* TlCrBr3 [Pm-3m]: r²SCAN+U+rVV10 magnetic moment per atom 0.8 Bohr magnetons per atom
* C18H18ClNO [P-1]: r²SCAN+rVV10 convex hull distance ΔE_hull 192 meV atom⁻¹, cohesion energy 4.96 eV/atom, ρ_calc 1.37 g/cm3
* BiSb3S3Te3 [Imm2]: TM electronic density of states near the Fermi level (within about 0.2 eV) 0.558 states/eV per atom
* Mn2CoPtNi8 [P2/m], Al substituting for Ni (Al_Ni) (site 2 of 5), 6.25% Al-doped: HISS (remark: doubtful: the cell isn't fully relaxed) electronic density of states near the Fermi level (within about 0.4 eV) 0.230 states/eV per atom, DOS spin polarization near EF -12.36 %, cell spin magnetic moment 35.44 μB, largest local spin magnetic moment μ_spin 4.287 μB
* FeRh2S4 [P-1]: PET-OMat-S (machine-learned potential) V/N 16 Å³/atom
* LaPtGe [P63/mmc]: r2SCAN enthalpy of formation -1.2 eV/atom
* Ir: MS2 V/N 14 Å³/atom; vs lab value: volume 14.15 Å³/atom (diffraction)
* FePd8Al2 [C2/m]: r²SCAN with spin–orbit coupling spin magnetization μ₀M 0.28 T
* AgCuAl2Te4 [I-4]: r²SCAN with spin–orbit coupling undoped Seebeck coefficient α at 900 K (scattering rate ∝ DOS) -782 uV/K
* Nb2Se9 [P-1], O substituting for Se (O_Se), 2i site at (0.46, 0.3, 0.64): r²SCAN+rVV10 with HSE06 band edges ε(+1/0) − Ev 0.24 eV, Ec − ε(+1/0) 1.24 eV, ε(0/−1) − Ev 0.69 eV, Ec − ε(0/−1) 0.79 eV, ε(−1/−2) − Ev 1.08 eV, Ec − ε(−1/−2) 0.40 eV
* Cu2AlTeSe2 [Cmc21]: HSE06 calculated Eg 0.0 eV
* Ti2ReHg [P4/mmm]: r2SCAN Fermi-level DOS including spin-orbit effects 0.68 per eV per atom
* FePt2 [Cmcm]: r2SCAN ρ_calc 17 g/cm3
* YPd4Cu2Al [R-3m]: r2SCAN V/N 15 Å³/atom
* Cu7Al2O10(001) slab [P-1]: r²SCAN+U+rVV10 surface ionization energy 5.8 eV
* α-quartz-type GaAsO4 [P3121], electrons: r²SCAN with spin–orbit coupling thermopower at 300 K for a doping level of 1e+18 cm⁻³ -385 uV/K, thermopower at 300 K for a doping level of 1e+19 cm⁻³ -196 uV/K, thermopower at 300 K for a doping level of 1e+20 cm⁻³ -60 uV/K
* Nb9Te8 [P1]: r2SCAN (remark: metallic, and in good metals electrons carry most of the heat) Pugh's ratio B/G 1.60, longitudinal sound velocity vL 3.49 km/s, shear wave velocity 2.04 km/s, average elastic wave velocity vm 2.26 km/s, θ_Debye 232 K, κ_min 0.50 W/mK
* delafossite YCuO2 [R-3m], O self-interstitial (O_i), optimal growth conditions for forming the defect: r²SCAN with HSE06 band edges (remark: further charges may be stable) energy of formation for net charge 0 with the electron chemical potential at the VBM 0.72 eV, energy of formation for net charge -1 with the electron chemical potential at the VBM 2.69 eV, energy of formation for net charge -2 with the electron chemical potential at the VBM 5.35 eV
* K2HfBr4Cl2 [C2/m]: r²SCAN+rVV10 convex hull distance ΔE_hull 6 meV atom⁻¹, cohesion energy 3.88 eV/atom, ρ_calc 3.97 g/cm3, heat of formation with spin-orbit effects included -1.984 eV/atom
* GeSe2F5 [C2/m]: r²SCAN+rVV10 (remark: has imaginary modes; may be too low, without LO-TO splitting) highest phonon frequency ω_max 714 cm⁻¹
* Hf2MnCo3 [R-3m], -1.5% equibiaxial strain in (0001), other strain components zero: r2SCAN magnetic moment per atom 0.9 Bohr magnetons per atom
* Hf5S7Se3, sheet: MS-PBEl conduction band minimum below the vacuum level 4.9 eV
* K3BiO3 [I-43m]: r2SCAN pressure shift rate of the highest-frequency vibrational mode 7.6 cm-1/GPa, mode Grüneisen parameter γ of the highest optical phonon 0.38, min. Grüneisen γ (modes ≥ 50 cm-1) 0.0, bulk modulus 29 GPa
* NiNpMoO6 [P-31c]: r²SCAN+U magnetic moment per atom 0.1 Bohr magnetons per atom